First-principles data

CsIO3 (R3m) by DFT-r2SCAN => calculated band gap 3.5 eV [expt.: band gap 4.2 eV (powder)]
IrP2O7 (P-1) by DFT-r2SCAN => modulus of rigidity (G) 39.5 GPa, elastic modulus 99.7 GPa, Poisson's ratio (μ) 0.26, D_calc 4.82 g/cm³, K 56.4 GPa, universal anisotropic index 3.6
BiCrS3 (P2_1/m) by r2SCAN+rVV10 => magnetization 0.32 T
K3HoV2O8 (P-3m1) by DFT-r2SCAN => mh (∥ ab) 3.2 m₀, hole effective mass along c 3.6 m₀
In4S3 (Pnnm), temperature: 300, bands: hse06, carriers: electrons, doping: 19 by AMSET without the carriers' screening of phonons (r2SCAN's bands fitted to HSE06's, with spin-orbit coupling) => thermoelectric power from AMSET for 10¹⁹ electrons/cm³ at 300 K -143 μV/K, maximum n-type power factor at 300 K (AMSET) 3.0 μW/(cm K²), maximum n-type power factor along the best axis at 300 K (AMSET) 3.3 μW/(cm K²), ratio of the maximum n-type power factor along the best axis to the worst-axis power factor at the same carrier concentration (AMSET, 300 K) 1.2, maximum n-type thermoelectric figure of merit at 300 K for an assumed κL 0.08
MgAg3Zn2 (Cmmm) by DFT-r2SCAN => reflectance at 450 nm 60 %, reflectance at 550 nm 61 %, reflectance at 633 nm 73 %, reflectance at 650 nm 78 %
1T-SnSe2 (P-3m1) by HSE06+SOC => intrinsic Seebeck coefficient along the a axis at 600 K -562 μV/K, intrinsic Seebeck coefficient along the a axis at 900 K -430 μV/K, Sc (undoped, 600 K) -158 μV/K, Sc (undoped, 900 K) -118 μV/K
CuMnIn4S8 (R3m), T = 300 K by DFT-r2SCAN => frequency ω at which the normalized cumulative κL reaches 50% 37 1/cm, frequency ω at which the normalized cumulative κL reaches 90% 93 1/cm
Zr2Pd2In (P42/mnm) by DFT-r2SCAN => Zr 4d electron count per atom (filled states) 2.9, centre of gravity of the occupied Zr 4d states with respect to the Fermi energy -2.31 eV, Pd 4d electron count per atom (filled states) 9.2, centre of gravity of the occupied Pd 4d states with respect to the Fermi energy -3.88 eV, In 5s electron count per atom (filled states) 1.2, centre of gravity of the occupied In 5s states with respect to the Fermi energy -5.93 eV
Na3Cr3TiSe8 (R-3m) by DFT-r2SCAN => net magnetic moment μ 0.6 μ_B/atom
Mg2HgZnSe4 (I-42m) by Boltzmann equation in r2SCAN+rVV10 => proportion of κL due to wave-like phonon tunnelling at 300 K (Boltzmann equation, r2SCAN) 4.14 %, ratio of κL in the most conductive direction to that in the least conductive at 300 K (Boltzmann transport, r²SCAN) 1.22, κ_lat along the lowest-conductivity axis (T = 300 K, BTE, r²SCAN) 2.05 W/(m·K), r2SCAN BTE mode-averaged phonon linewidth normalized by frequency at 300 K 2.06 %, orientation-averaged phonon thermal conductivity at 300 K from r²SCAN Boltzmann transport calculations 2.35 W/(m·K), direction-averaged lattice thermal conductivity κL for 50 nm grains at 300 K from dispersion-corrected r2SCAN 1.3 W/(m·K)
Ba6Se5S (C2/m) by r2SCAN+rVV10 => Bader partial charge averaged over Ba sites 1.44 e, Bader partial charge averaged over Se sites -1.44 e, Bader partial charge averaged over S sites -1.48 e
La4Zr3O12 (P-1) by DFT-r2SCAN => average QTAIM atomic volume of La 18.5 Å3, average QTAIM atomic volume of Zr 10.7 Å3, average QTAIM atomic volume of O 14.9 Å3
amorphous SiO2–GeO2–Nb2O5–Ga2O3 (63.2 mol% SiO2, 21.8 mol% GeO2, 8.6 mol% Nb2O5, 6.3 mol% Ga2O3) by r2SCAN+rVV10 (remark: a learned potential made the glass) => harmonic phonon specific heat at 500 K 0.743 J/(g K), harmonic phonon specific heat at 600 K 0.784 J/(g K)
sinoite (Si2N2O), V(O)-V(O) pair by DFT-r2SCAN => association energy for V(O)^{0} + V(O)^{+2} → (V(O)-V(O))^{+2} (energy cost of separating the pair) 0.05 eV, association energy for V(O)^{0} + V(O)^{0} → (V(O)-V(O))^{0} (energy cost of separating the pair) 0.12 eV, association energy for V(O)^{-1} + V(O)^{0} → (V(O)-V(O))^{-1} (energy cost of separating the pair) 0.66 eV, association energy for V(O)^{-1} + V(O)^{-1} → (V(O)-V(O))^{-2} (energy cost of separating the pair) 0.45 eV
tetragonal CaTiO3 perovskite, uniaxial ε_[100] = +2.4%, ε⊥ = 0 by evGW@r2SCAN => calculated minimum vertical band gap 4.862 eV [expt.: unstrained CaTiO3 (orthorhombic perovskite, Pnma): smallest direct gap 3.5 eV (Gamma-Gamma, approximate)]
CaIr5Zn7 (Imm2) by DFT-r2SCAN => E_form -0.3 eV atom⁻¹
RbHS2O7 (P2_1/c) by DFT-r2SCAN => rubidium electric field gradient (Vzz) -2.24 ×10²¹ V/m², η of the EFG at Rb 0.28, magnitude of CQ(Rb) 7.23 MHz, highest NQR transition frequency for Rb 3.66 MHz, hydrogen electric field gradient (Vzz) 2.23 ×10²¹ V/m², η of the EFG at H 0.18
Li2CuVS3Se (Cm) by DFT-PBEsol => average electronic part of the relative permittivity 4.474, orientationally averaged refractive index in the long-wavelength limit 2.115
ordered Cs0.6Na0.4Br (Immm) by DFT-HSE06 => calculated smallest direct gap 5.38 eV, bandgap calculated with spin–orbit coupling (SOC) 5.22 eV, calculated direct gap Eg,dir with spin-orbit coupling included 5.22 eV
Sc2RhAg (Fm-3m) by DFT-r2SCAN => position of the reflectivity dip 490 nm, dip reflectance 29 %
MoCrRh6 (P-6m2), double counting: fixed, bands: r2scan, kelvin: 600 by r2SCAN+DMFT at 600 K with a fixed double counting => magnetic-ion character at the poorer band edge in DMFT, set to 0 if gapless or if a wide band determines the gap 0.00 %
Al4PAs2Sb (R3m), +2% uniaxial strain along [0001] by GFN1-xTB (tight binding) => strain energy per atom 2.795 meV atom⁻¹, σ (uniaxial, tension positive) 2.030 GPa
Gd2RuPt (P4/mmm) by r2SCAN+rVV10 => largest atomic magnetic moment 7.09 μ_B, magnetization 1.99 T, magnitude of the spin polarization at the Fermi level 1 %